First-principles data

* WFeNi2 [I-4m2]: DFT (r2SCAN) electronic density of states at the Fermi level N(E_F) 0.88 per eV per atom
* TlCdZnCl5 [C2/c]: r²SCAN+rVV10 V/N 27 A^3/atom
* ordered Mg0.25Zn0.75O [P-4m2], in the unit cell of CdZn3O4: DFT (r2SCAN) lowest optical phonon frequency at Γ (imaginary shown as negative) 105.0 cm^-1
* WAlSi [I4mm]: DFT (r2SCAN) colour parameter L* 65, colour parameter a* 6, CIELAB b* -4, chroma (C*_ab) 7
* Rh5Cu3 [Cmmm]: hybrid DFT (HSE06) V/N 13 A^3/atom
* FeAl (iron monoaluminide) [P4/mmm]: DFT (r2SCAN) maximum local moment m_max 2.46 μ_B, magnetization 0.00 T, Fermi-level spin polarization magnitude 0.00 %, energy by which FM order is favored over the best competing order -111 meV per magnetic atom; vs measured: FeAl (Pm-3m): ordered moment 0 μB (for Fe)
* Nb2B3 [Cmcm], B vacancy migration, path: the easiest: r²SCAN on a learned potential's paths diffusion energy barrier 1.43 eV
* Co5Si3 [P63/mcm]: r²SCAN + SOC spin contribution to the magnetization 0.64 T